Reported measurements

## LiHg (Pm-3m, Z = 1, diffraction)
Measured results
volume of the unit cell: 35.74 Å³

## H12C5N2O (C2/c, 80 atoms per cell, 200 K, diffraction)
Measured results
volume of the unit cell: 662.3 Å³

## CeAsRh (Pnma, 12 atoms per cell, diffraction)
Measured results
volume of the unit cell: 239.1 Å³

## Sr3Sn5 (Cmcm, Z = 4, structure refinement)
Measured results
volume of the unit cell: 995.9 Å³

## TmMn6Ge6 (P6/mmm, Z = 1)
Measured results
volume of the unit cell: 192 Å³

## ZnS (P63mc, 8 atoms per cell, diffraction)
Measured results
volume of the unit cell: 157 Å³

## VH14C4N2Cl2O (C2/c, 96 atoms per cell, 180 K, diffraction)
Measured results
volume of the unit cell: 982.2 Å³

## Bi (rhombohedral, R-3m, hexagonal axes, 6 atoms per cell)
Measured results
volume of the unit cell: 212.6 Å³

## HfV2 (Fd-3m, 24 atoms per cell, diffraction)
Measured results
volume of the unit cell: 407.2 Å³

## CeAs (NaCl type (B1), Fm-3m, 8 atoms per cell)
Measured results
volume of the unit cell: 222.5 Å³

## ZnC2S2(OF)6 (R-3, hexagonal axes, Z = 3, synchrotron X-ray powder diffraction)
Measured results
volume of the unit cell: 672.3 Å³

## NdS2 (Cu2Sb type, P4/nmm, Z = 2)
Measured results
volume of the unit cell: 129.9 Å³

## (TaSe4)2I (tetragonal, I422, Z = 4, X-ray diffraction)
Measured results
volume of the unit cell: 1165 Å³

## Rb2PtC4N4 (Imma, Z = 4, diffraction)
Measured results
volume of the unit cell: 927.5 Å³

## HfB4Ir3 (P63/m, Z = 2, diffraction)
Measured results
volume of the unit cell: 172 Å³

## C12H32O9N2 (C2, Z = 2, 120 K, diffraction)
Measured results
volume of the unit cell: 907.7 Å³